Calculated properties

r2SCAN meta-GGA gives a random alloy of In0.5La1.5O3 [Ia-3] an atomic volume of 17.0 A^3/atom.
r2SCAN meta-GGA gives ordered Hf₀.₅Zr₀.₅In [Cmmm, no. 65] a shear modulus G of 58.2 GPa, a Young's modulus of 147 GPa, a Poisson ratio (ν) of 0.26, a mass per unit volume of 9.58 g cm⁻³, a K of 104 GPa and a universal anisotropy factor AU of 0.69.
r2SCAN meta-GGA gives ZnGeAsP [R3m, no. 160] a real dielectric function ε1(633 nm) of 12 and an Im(ε) at 633 nm of 6.3.
r2SCAN meta-GGA gives SrAg₃Zn [P6₃/mmc, no. 194] a ħω_p of 4.85 eV, a root-mean-square Fermi velocity of 7.24 ×10⁵ m/s, a ρ·λ of 16.7 ×10⁻¹⁶ Ω m², a minimum unscreened plasma frequency of 4.59 eV, a maximum Drude plasma frequency of 4.98 eV and a resistivity–mean free path product along the best axis of 16.3 ×10⁻¹⁶ Ω m².
r2SCAN meta-GGA gives ScMoO₄Br [C2/m, no. 12] a b-axis electron effective mass of 0.98 m₀, an electron effective mass me* at 3° from a of 1.2 m₀ and an electron effective mass at 3° from the normal to the ab plane of 6.3 m₀.
PET-OMat-S (machine-learned potential) gives AgTaO₃ [Pm3̄m, no. 221] an atomic volume of 12.8 A^3/atom. Experimentally, AgTaO3 (R3c) has a volume of 12.10 Å³/atom (diffraction).
HSE06 + SOC predicts that the junction between In₀.₁₂₅Al₀.₈₇₅As₀.₅₆₂₅Sb₀.₄₃₇₅ and Al₀.₈₁₂₅Ga₀.₁₈₇₅As₀.₃₇₅Sb₀.₆₂₅, (001) orientation, at the in-plane lattice constant of InP has a conduction band discontinuity ΔEc (positive if higher in Al₀.₈₁₂₅Ga₀.₁₈₇₅As₀.₃₇₅Sb₀.₆₂₅) of 0.056 eV, a valence band discontinuity ΔEv (positive if higher in In₀.₁₂₅Al₀.₈₇₅As₀.₅₆₂₅Sb₀.₄₃₇₅) of -0.199 eV, a computed band gap Eg of In₀.₁₂₅Al₀.₈₇₅As₀.₅₆₂₅Sb₀.₄₃₇₅ of 1.556 eV and a computed band gap Eg of Al₀.₈₁₂₅Ga₀.₁₈₇₅As₀.₃₇₅Sb₀.₆₂₅ of 1.413 eV.
r2SCAN meta-GGA gives ordered CaTa₀.₅Nb₀.₅N₂ [P2/m, no. 10] a Nb quadrupolar coupling constant CQ (absolute value) of 20.7 MHz and a highest pure quadrupole resonance frequency of niobium of 3.45 MHz.
r²SCAN+U gives Ba2CuCr2F14 [C2/c] a computed lowest direct bandgap of 0.43 eV.
GGA-PBEsol predicts that TiNbMoZn [P4mm, no. 99] (-1% uniaxial strain along [001]) has an atomic volume of 15.5 A^3/atom.
r²SCAN + SOC predicts that electrons as charge carriers in Ca₃Te₂Se [Immm, no. 71] has a highest power factor normalised by the relaxation time at 300 K of 11 ×10¹⁰ W/(m K² s), a highest power factor normalised by the relaxation time at 600 K of 28 ×10¹⁰ W/(m K² s) and a highest power factor normalised by the relaxation time at 900 K of 48 ×10¹⁰ W/(m K² s).
r²SCAN+rVV10, from the Fermi surface predicts that Sr2LaY2Se4I2 [P3m1] has an average plasma frequency ωp of 2.90 eV.
GGA-PBEsol predicts that Cs3K2AgSb2 [R-3m] (-3.6% biaxial strain in the (10-10) plane, other dimensions held) (remark: doubtful) has a direction-averaged hole mass mh (harmonic mean) of 0.948 m₀.
r²SCAN + SOC predicts that Na6SnCl8 [Fm-3m] has a spin splitting ΔEVB of 0.00 meV, a valence-band spin-splitting constant of 0.00 eV Å, a conduction-band spin splitting of 0.00 meV and a spin-splitting coefficient αCB of 0.00 eV Å.
r2SCAN meta-GGA gives Mg₂ZnO₃ [Immm, no. 71] a mass per unit volume of 4.75 g cm⁻³, a ΔE vs. competing phases of 30 meV atom⁻¹ and an E_coh of 4.73 eV atom⁻¹.
r2SCAN meta-GGA predicts that Y₅Si₃N₉ [Cmce, no. 64] has an electron density-of-states effective mass of 2.6 m₀, a conduction band effective density of states Nc at 300 K of 1e+20 per cm³, a spacing of the two lowest CBs of 0.00 eV, a hole effective mass mh* of 1.3 m₀, an effective hole mass for density of states calculations of 1.7 m₀ and an effective DOS Nv (T = 300 K) of 5.5e+19 per cm³.
r²SCAN+rVV10 shifted to the HSE06 gap predicts that Ba₂P₇I [P2₁/m, no. 11] has a static index of refraction (electronic only) of 2.67, a high-frequency dielectric constant of 7.13, a refractive index at 589 nm of 2.92, a long-wavelength refractive-index anisotropy of 0.030, a birefringence Δn at 589 nm of 0.040 and a direct-transition absorption onset at α = 1 × 10⁴ cm⁻¹ of 2.69 eV.
HSE06 hybrid DFT gives Dy₂SiAt₂ [R3̄m, no. 166] (remark: 4f levels left out) a computed lowest direct bandgap of 0.83 eV.
derived from AMSET without the carriers' screening of phonons (r²SCAN's bands fitted to HSE06's, with spin-orbit coupling), and from the phonons' Boltzmann equation (r²SCAN) predicts that ordered MgTe₀.₅Se₀.₅ [R3m, no. 160] has an n-type zT_max at 600 K with κ_lat extrapolated from 300 K of 0.0327.
r²SCAN+rVV10 gives the tetragonal silver gallium sulfide (101)/tetragonal tellurium dioxide (110) interface an interface separation energy of 0.56 J/m^2, a shortest interfacial contact distance of 1.89 Å and an interface dipole Δ of 0.91 eV.
r2SCAN meta-GGA predicts that Ba4Cu3ScO9 [Pm-3n] has a barium phonon band centre of 114 cm^-1, a copper phonon band centre of 233 cm^-1, a scandium phonon band centre of 265 cm^-1 and an oxygen phonon band centre of 351 cm^-1.
r2SCAN meta-GGA gives ScRuIrAl [F-43m] a computed band gap with SOC of 0.00 eV.
r2SCAN meta-GGA predicts that a neutral missing Hf atom in full-Heusler Ni₂HfSn (Hf-rich) has a ΔEf without atomic relaxation of 2.86 eV and a ΔM_tot of 0.0 μ_B.
r²SCAN+rVV10 gives Na₄SmTm₃Te₈ [R3̄m, no. 166] (remark: 4f levels left out) a computed band gap Eg of 1.45 eV.
HSE06 hybrid DFT predicts that Mg on the Ga site in ordered Ga₀.₁₂₅Al₀.₈₇₅N [Cm, no. 8] (remark: further charges may be stable) has a 0–0 transition energy for electron capture starting from charge state 0 of 4.56 eV, an E_rel (e⁻ capture at q = 0) of 0.68 eV, an avg. phonon energy (e⁻ capture at q = 0) of 75 meV, a Huang–Rhys factor S (lower bound, electron capture, q = 0) of 9.0, a classical electron capture barrier for charge state 0 of 5.57 eV and a peak photon energy emitted if electron capture by the 0 charge state is radiative of 3.89 eV.
r²SCAN + SOC gives holes in the valence band of LaYO₃ [Imma, no. 74] a Seebeck coefficient (1e+18 cm⁻³ doping, 900 K) of 818 uV/K, a Seebeck coefficient (1e+19 cm⁻³ doping, 900 K) of 620 uV/K, a Seebeck coefficient (1e+20 cm⁻³ doping, 900 K) of 423 uV/K and a Seebeck coefficient (1e+21 cm⁻³ doping, 900 K) of 238 uV/K.
r2SCAN meta-GGA gives Zr₃InS [Cmcm, no. 63] a real dielectric function ε1(633 nm) of 1.3 and an Im(ε) at 633 nm of 19.
r²SCAN+U predicts that K2Co2PdO6 [C2/m] has a nearest-neighbour bond length d(Co–O) of 1.94 Å, a nearest-neighbour bond length d(Pd–O) of 2.01 Å and a nearest-neighbour bond length d(K–O) of 2.62 Å.
r2SCAN meta-GGA gives Zn2TiF8 [C2/m] a frequency of the strongest IR mode of 559 cm^-1, an intensity of the strongest infrared line of 1016 km/mol, a ΣI_IR of 4364 km/mol and an ωLO,max of 704 cm^-1.
MS2 gives PtCu3 [Pm-3m] (+2.4% biaxial strain in the (001) plane, other dimensions held) a density of states within about 0.2 eV of the Fermi energy of 0.524 states/eV per atom and an average electron speed at the Fermi level of 5.268 10⁵ m/s.
r2SCAN meta-GGA gives PtP₂O₇ [P2₁/c, no. 14] a mean net atomic charge of Pt from Bader analysis of 1.86 e, a mean net atomic charge of P from Bader analysis of 3.88 e and a mean net atomic charge of O from Bader analysis of -1.37 e.
DD-RSH-CAM predicts that a Sn-on-Sr antisite defect in SrSnO₃ [Imma, no. 74] (remark: further charges may be stable; The perfect crystal gains by a distortion that a defect or a carrier set off in another calculation, so it is probably unstable at 0 K, and these numbers are for the undistorted form) has an E(0/2+) - E_VBM of 3.26 eV and an E_CBM - E(0/2+) of 1.56 eV.